Computed values

a-Si$_{31.9}$Al$_{7.5}$O$_{31.5}$N$_{29.1}$ was studied in r2SCAN+rVV10 (remark: a learned potential made the glass; this method failed its lab check; its conductivities tend to be low), where its Allen-Feldman thermal conductivity (100 K) equals 0.471 W/(m K), its Allen-Feldman thermal conductivity (150 K) equals 0.737 W/(m K), its Allen-Feldman thermal conductivity (200 K) equals 0.939 W/(m K), its Allen-Feldman thermal conductivity (250 K) equals 1.09 W/(m K), its Allen-Feldman thermal conductivity (400 K) equals 1.36 W/(m K) and its Allen-Feldman thermal conductivity (500 K) equals 1.46 W/(m K).
Sc2V3Si4 (P21/c) was studied in r2SCAN meta-GGA, where its bulk modulus equals 139 GPa.
Hf2Pd9In (P4/mmm) was studied in r2SCAN meta-GGA, where its reflectance (450 nm) equals 63 %, its reflectance (550 nm) equals 60 %, its reflectance (633 nm) equals 59 % and its reflectance (650 nm) equals 59 %.
Within r2SCAN meta-GGA, T2-MgAl2C2 (P-3m1) is found to have an energy above hull of 0.0 meV/atom, a cohesive energy of 5.01 eV/atom and a density of 2.98 g/cm³.
Within r2SCAN meta-GGA, MgFe2P2 (I4/mmm) is found to have a permittivity at 633 nm (ε1) of 4.5 and a permittivity at 633 nm (ε2) of 16.
Within r2SCAN meta-GGA, tetragonal ScZnGe$_{2}$ (I4/mmm, No. 139) is found to have an electrons per atom (filled shells, Ge 4p) of 3.0 and a band centre from the Fermi level (filled shells, Ge 4p) of -3.21 eV.
tetragonal MgSc$_{3}$Cu$_{2}$ (P4/mmm, No. 123) was studied in DFT (PBEsol), where its elastic constant C33 equals 93.22 GPa, its elastic constant C44 equals 55.28 GPa, its Drude plasma energy (mean over directions) equals 3.889 eV, its Drude plasma energy (in the basal plane) equals 4.199 eV, its Drude plasma energy (along c) equals 3.179 eV and its resistivity times mean free path, ρλ (mean over directions) equals 13.75 10⁻¹⁶ Ω m².
Within r2SCAN+rVV10, rhombohedral PdSe$_{2}$ (R$\bar{3}$m, No. 166) is found to have a states at the Fermi level per eV per atom of its element (Pd 4d) of 0.26 and a states at the Fermi level per eV per atom of its element (Se 4p) of 0.33.
Sr2GaGeP (P21/m) was studied in HSE06+SOC, where its undoped conductivity over relaxation time (best conducting, 300 K) equals 0.0040 ×10¹⁸ per Ω m s, its undoped conductivity over relaxation time (best conducting, 600 K) equals 0.47 ×10¹⁸ per Ω m s, its undoped conductivity over relaxation time (best conducting, 900 K) equals 2.8 ×10¹⁸ per Ω m s, its undoped conductivity over relaxation time (second, 300 K) equals 0.00091 ×10¹⁸ per Ω m s, its undoped conductivity over relaxation time (second, 600 K) equals 0.097 ×10¹⁸ per Ω m s and its undoped conductivity over relaxation time (second, 900 K) equals 0.53 ×10¹⁸ per Ω m s.
orthorhombic AuI (Cmme, No. 67) was studied in r2SCAN+rVV10, where its electron mass (along c) equals 0.31 m_e, its electron mass (along a) equals 0.40 m_e and its electron mass (along b) equals 1.0 m_e.
monoclinic CaCoTeO$_{5}$ (C2/c, No. 15) was studied in r2SCAN+U, where its nearest neighbours (Te–O) equals 1.89 Å, its nearest neighbours (Co–O) equals 1.93 Å and its nearest neighbours (Ca–O) equals 2.41 Å.
Within r2SCAN+rVV10, tetragonal Ba$_{8}$Sb$_{4}$OF$_{2}$ (I4/mmm, No. 139) is found to have a bulk over shear modulus of 1.78, a longitudinal sound speed of 3.62 km/s, a transverse sound speed of 2.05 km/s, a mean sound speed of 2.28 km/s, a Debye temperature of 210 K and a minimum lattice thermal conductivity of 0.41 W/(m K).
triclinic Sr$_{2}$AgIrO$_{6}$ (P$\bar{1}$, No. 2) was studied in HSE06 hybrid DFT, where its theoretical band gap equals 1.40 eV.
orthorhombic Mg$_{5}$Pd$_{2}$Ag (Pbam, No. 55) was studied in r2SCAN meta-GGA, where its mean Bader charge (Mg) equals 1.50 e, its mean Bader charge (Pd) equals -2.63 e and its mean Bader charge (Ag) equals -2.24 e.
A substitutional Cr impurity at the Al site in β-SrAl$_{2}$O$_{4}$ (P6$_{3}$, No. 173) (6c lattice site at (0.02, 0.34, 0.31) in reduced coordinates) was studied in r2SCAN with HSE06 band edges, where its emission width at 300 K (hole capture at charge 0) equals 0.85 eV.
N-type carriers in trigonal RbAu$_{3}$Se$_{2}$ (P$\bar{3}$m1, No. 164) was studied in r2SCAN+SOC, where its Seebeck coefficient at 600 K (doping 1e+18 per cm³) equals -539 μV/K, its Seebeck coefficient at 600 K (doping 1e+19 per cm³) equals -344 μV/K, its Seebeck coefficient at 600 K (doping 1e+20 per cm³) equals -173 μV/K and its Seebeck coefficient at 600 K (doping 1e+21 per cm³) equals -79 μV/K.
Within HSE06+SOC, GaSe2 (P1) is found to have a undoped Seebeck coefficient with scattering by density of states (900 K) of -816 μV/K.
Within SevenNet-l3i5 (machine-learned potential), SrHfO3 (R-3) is found to have a volume of 15.1 Å³ per atom.
Within r2SCAN meta-GGA, orthorhombic CrSi$_{2}$ (Fddd, No. 70) is found to have a lowest optical phonon at the zone centre (negative if imaginary) of 185.1 cm⁻¹.
Within r2SCAN shifted to the HSE06 gap, Ac2(CN2)Se2 (C2/m) is found to have an onset of direct absorption at 1 per μm of 3.96 eV, a theoretical onset above band gap of 0.25 eV, an onset of direct absorption at 10 per μm of 4.32 eV, a direct absorption at 589 nm of 0.00 per μm and an efficiency of an ideal solar cell 0.5 μm thick by direct absorption of 0.1 %.
Within HSE06 hybrid DFT, tetragonal MgTiPd$_{2}$Sb$_{2}$ (I$\bar{4}$2d, No. 122) is found to have a theoretical band gap of 0.65 eV.
orthorhombic Y$_{3}$InTe$_{6}$ (Cmc2$_{1}$, No. 36) (temperature: 900, bands: hse06, carriers: holes, doping: 19) was studied in AMSET without the carriers' screening of phonons (r2SCAN's bands fitted to HSE06's, with spin-orbit coupling), where its Seebeck coefficient with 10¹⁹ holes per cm³ at 900 K by AMSET equals 422 μV/K, its peak power factor with holes at 900 K by AMSET equals 6.3 μW/(cm K²), its peak power factor with holes at 900 K by AMSET along the best axis equals 10.0 μW/(cm K²), its ratio of the best axis's peak power factor with holes at 900 K by AMSET to the worst axis's at that doping equals 2.7 and its peak figure of merit with holes at 900 K for an assumed lattice equals 0.47.
YVO4 (P4/nbm) was studied in DFT (PBEsol), where its lowest optical phonon at the zone centre (negative if imaginary) equals 134.3 cm⁻¹, its mean lattice thermal conductivity at 300 K equals 5.248 W/(m K), its lattice thermal conductivity across the c axis at 300 K equals 5.132 W/(m K), its lattice thermal conductivity along the c axis at 300 K equals 5.480 W/(m K) and its mean lattice thermal conductivity at 300 K with a single isotope of each element equals 5.251 W/(m K). In experiments on YVO4 (I41/amd), the thermal conductivity is 8.9 W/(m K) (in the basal plane, 295 K, quasi-one-dimensional flash method) and the thermal conductivity is 12.1 W/(m K) (along c, 295 K, quasi-one-dimensional flash method).
cubic Zr$_{3}$As (Pm$\bar{3}$n, No. 223) was studied in DFT (PBEsol), where its volume equals 19.6 Å³ per atom.
CaZn2Ga2 (I4/mmm) was studied in r2SCAN meta-GGA, where its unscreened plasma energy of free electrons equals 6.39 eV, its least unscreened plasma energy over polarisations equals 5.96 eV, its lowest plasmon equals 13.05 eV, its sunlight absorbed by an opaque piece equals 39 %, its daylight through a 10 nm film equals 24 % and its width of hyperbolic range equals 0.00 eV.
monoclinic ScSbS$_{3}$ (P2$_{1}$/m, No. 11) was studied in HSE06 hybrid DFT, where its theoretical least direct gap equals 1.71 eV.
The (110) surface of HfGe (Pnma) was studied in r2SCAN meta-GGA, where its surface energy equals 1.46 J/m².
tetragonal LiAg$_{4}$F$_{5}$ (I4, No. 79) was studied in r2SCAN meta-GGA, where its hole mass (in the ab plane) equals 2.5 m_e and its hole mass (along c) equals 34 m_e.
Within r2SCAN+U, SrGaWO5 (C2/c) is found to have a mean electron effective mass of 2.50 electron masses.
Within r2SCAN meta-GGA, cubic TiMnRuSi (F$\bar{4}$3m, No. 216) is found to have a log moment slope with log volume of 2.14 and a hydrostatic bulk modulus of 225 GPa.
hexagonal Ta$_{5}$Al$_{3}$C (P6$_{3}$/mcm, No. 193) was studied in r2SCAN meta-GGA, where its states at Fermi level with spin-orbit coupling equals 0.34 per eV per atom and its cohesive energy with spin-orbit coupling equals 6.64 eV/atom.
Within r2SCAN+rVV10, Na5AuSb2 (R-3m) is found to have a field gradient Vzz (Sb) of 12.9 ×10²¹ V/m², a field gradient's asymmetry (Sb) of 0.00, a quadrupole coupling size (Sb) of 169 MHz and a highest NQR line (Sb) of 50.7 MHz.